DFT results

1. sodium yttrium protactinium selenide (Na4Y3PaSe8) [R-3m, rhombohedral]: r²SCAN+rVV10 Y-4d N(E_F) per eV per Y atom 0.66, Pa-6d N(E_F) per eV per Pa atom 0.71, Pa-5f N(E_F) per eV per Pa atom 1.89, Se-4p N(E_F) per eV per Se atom 0.046
2. gallium arsenide (GaAs), arsenic-indium pair (As_Ga–In_Ga): HSE06 charge-state transition level (+/2+) referenced to the VBM 0.50 eV, charge-state transition level (+/2+) under the CBM 0.85 eV, charge-state transition level (0/+) referenced to the VBM 0.86 eV, donor ionization energy (0/+) 0.49 eV
3. Ta contact to CdSe(0001): r²SCAN with HSE06 band edges (remark: this method failed a lab check: a barrier's change between two contacts on one III–V crystal; this method failed a lab check: a barrier's change between two nitrides or other such compounds on Si or Ge) Schottky barrier Φ_n -0.46 eV, Schottky barrier Φ_p 1.87 eV
4. iron tungsten chloride (FeWCl5) [C2/c, monoclinic]: r²SCAN+U+rVV10 abs(m_spin) on Fe (SOC) 3.56 μ_B, abs(m_spin) on W (SOC) 1.86 μ_B
5. silver aluminate (AgAlO2) [Pna2_1, orthorhombic]: HSE06 computed smallest valence-to-conduction band separation at the same k-point 2.64 eV, computed band gap including spin-orbit coupling 2.35 eV; vs experiment: band gap 2.95 eV (powder)
6. La2Rh2In [P4/mbm]: r2SCAN critical temperature T_c (Coulomb pseudopotential μ* = 0.10) 5.9 K, critical temperature T_c (Coulomb pseudopotential μ* = 0.16) 3.9 K
7. BaCuBSe3 [C2/m, monoclinic]: r²SCAN+rVV10 electron effective mass m_n* (density of states) 0.96 mₑ, N_C (300 K) 2.3e+19 cm⁻³, gap to the next-higher conduction band 1.01 eV, effective mass of holes 0.68 mₑ, m_dh* 2.2 mₑ, hole effective density of states (Nv) at 300 K 8.2e+19 cm⁻³
8. Zr2Mo3Si4 [P21/c]: r2SCAN V_zz(Zr) -1.12 ×10²¹ V/m², Zr quadrupolar asymmetry parameter η_Q 0.58, unsigned quadrupole coupling constant (QCC) of Zr 4.79 MHz, maximum zirconium nuclear quadrupole resonance (NQR) frequency 1.36 MHz